Calculated properties

formula  symmetry  case  method  remark  result  experiment
tetragonal B2NP  P-4m2, no. 115  -  DFT (PBEsol)  -  volume per atom 8.5 Å3/atom  -
hexagonal LuPtSn  P-62m, no. 189  -  r2SCAN meta-GGA  -  K 126 GPa; G-modulus 61 GPa; Young modulus 158 GPa  -
hexagonal Sr2SCl2  P63mc, no. 186  -  r2SCAN meta-GGA  -  volumetric mass density 3.05 g/cm3; energy relative to competing phases 50 meV atom⁻¹; E_coh 4.48 eV per atom  -
scheelite-type CaMoO4  I41/a, no. 88  -  HSE06 hybrid DFT  -  calculated E_gap 5.07 eV  band gap 3.87 eV (powder, optical band gap)
cubic K2LiAlF6  -  -  PBEsol, at 300 K with vibrations  -  V(300 K) from PBEsol including phonons 12.51 Å3/atom  volume 12.06 Å³/atom (diffraction)
monoclinic Ac2CoMnO6  C2/m, no. 12  transition: Curie  r2SCAN+U fit to orders  -  Curie-Weiss temperature from energy mapping 495 K; magnon bandwidth W from a fit to the energies of magnetic configurations 172 meV; spin-wave stiffness D from energy mapping 222 meV Å²  -
4Hc-TaSe2  P63mc, no. 186  -  optB86b-vdW  -  calculated E_gap 0.00 eV  TaSe2 (P63/mmc): band gap 0 eV (a metal, no gap)
hexagonal MgB2  P6/mmm, no. 191  on the lattice of LuB2  DFT-LDA  -  lowest Γ-point phonon frequency excluding acoustic modes (imaginary reported as negative) 275.4 cm⁻¹  -
cubic Cs3VSe4  I-43m, no. 217  -  r2SCAN meta-GGA  -  volume per atom 40.0 Å3/atom  -
β-LiAl  Fd-3m  -  PW91  -  volume per atom 16.1 Å3/atom  -
orthorhombic PtGe  -  -  DFT (PBEsol)  without LO-TO splitting  highest Γ-point phonon frequency 251 cm⁻¹  -
CaF2-type NiSi2  -  neutral Si-on-Ni antisite, 24-atom cell, Si-rich  DFT (PBEsol)  -  E_f 1.65 eV  -
NaCaTiOsO6  P21  -  r2SCAN+U  -  volumetric mass density 5.92 g/cm3; energy relative to competing phases -1 meV atom⁻¹  -
Li2MgPb  Fm-3m  -  PET-OMAD-S (machine-learned potential)  -  GH 14.36 GPa; modulus of elasticity (Hill average) 36.99 GPa; C11 32.86 GPa; C12 27.14 GPa; C44 35.35 GPa; polycrystalline Poisson's ratio ν (Hill average) 0.288  -
tetragonal Na3FeO4  I-42m, no. 121  -  r2SCAN+U  -  formation enthalpy -1.45 eV per atom  -
cubic MgF2  Fd-3m, no. 227  -  DFT (PBE)  -  formation enthalpy -3.38 eV per atom  MgF2 (P42/mnm): formation enthalpy -1121 kJ/mol
rhombohedral Gd3Pd4  R-3, no. 148  -  r2SCAN meta-GGA  -  volumetric mass density 10.11 g/cm3; energy relative to competing phases -2 meV atom⁻¹; E_coh 4.93 eV per atom; density of states at the Fermi level 0.43 per eV per atom  -
hexagonal RbTh2PdAs3  P-6m2, no. 187  -  derived from perturbation theory for the dielectric response (r2SCAN)  -  largest principal refractive index 3.88; mean Born dynamical charge on Pd -1.30 e  -
tetragonal Tl2CdSnTe4  I-42m, no. 121  temperature: 300, doping: 20  r2SCAN meta-GGA  -  complexity factor Nv*K* at an electron doping level of 10²⁰ cm⁻³ and T = 300 K 4.8; n-type PF_best/PF_worst at 300 K and the optimal doping for the best axis 1.1; complexity factor Nv*K* at a hole doping level of 10²⁰ cm⁻³ and T = 300 K 0.9; p-type power factor anisotropy at 300 K (best-axis peak over worst-axis value at the same doping) 3.2  -
rhombohedral Na5Sn2  R-3m, no. 166  -  r2SCAN meta-GGA  -  rms electron velocity at the Fermi level 5.77 10⁵ m/s; ωp,mid/ωp,min 1.3  -
Sm2MgGa2  P4/mbm  -  DFT (PBE)  -  formation enthalpy -0.53 eV per atom  -
rhombohedral Li3Zn2  R-3m, no. 166  -  DFT (PBEsol)  -  DOS within ~0.2 eV of EF 0.343 states/eV per atom; polarization-averaged intraband plasma energy 6.471 eV; ħω_p,ab 7.200 eV; ħω_p,c 4.684 eV; orientationally averaged ρλ figure of merit 10.20 10⁻¹⁶ Ω m²; ρλ perpendicular to the c-axis 8.741 10⁻¹⁶ Ω m²  -
NaCl3  Pm-3n  -  r2SCAN meta-GGA  -  volumetric mass density 2.64 g/cm3; energy relative to competing phases 328 meV atom⁻¹; E_coh 2.02 eV per atom; density of states at the Fermi level 0.31 per eV per atom  -
trigonal SrMgZnN2  P-3m1, no. 164  -  HSEsol  -  calculated smallest valence-to-conduction band separation at the same k-point 2.17 eV; volumetric mass density 5.07 g/cm3; energy relative to competing phases 2 meV atom⁻¹  -
matlockite-type BaFCl  P4/nmm  -  r2SCAN meta-GGA  -  directionally averaged hole effective mass (harmonic mean) 1.607 m0  -
rhombohedral MgHfN2  R-3m, no. 166  -  DFT (PBE)  -  calculated smallest valence-to-conduction band separation at the same k-point 2.34 eV  -
delta-WN (11-20) surface  P-6m2, no. 187  5.7 Å film  DFT (PBE)  -  γ_surf 1.64 J/m²  -
tetragonal Ta2AuBe2  P4/mbm, no. 127  -  r2SCAN meta-GGA  -  formation enthalpy -0.27 eV per atom  -
orthorhombic NaLaGe  Pnma, no. 62  -  r2SCAN meta-GGA  -  volume per atom 27.2 Å3/atom  -
Ti3V3Sn2  R32  double counting: fixed, kelvin: 600  PBEsol+DMFT at 600 K with a fixed double counting, paramagnetic  -  gap in the paramagnetic DMFT spectral function 0.0 eV; DMFT mass enhancement 1.7; γ per formula unit (DMFT) 65.1 mJ/(mol K²); largest screened local moment along one axis from paramagnetic DMFT 1.0 μB; largest instantaneous local magnetic moment along one axis from DMFT 2.16 μB  -
BaAg2SiO4  I222  -  r2SCAN meta-GGA  -  volumetric mass density 6.28 g/cm3; energy relative to competing phases 65 meV atom⁻¹; E_coh 4.99 eV per atom  -
triclinic In6Al4As8SbP  P1, no. 1  -  PBEsol+D3(BJ)  doubtful: it includes the strain energy of another functional's geometry  formation enthalpy -0.19 eV per atom  -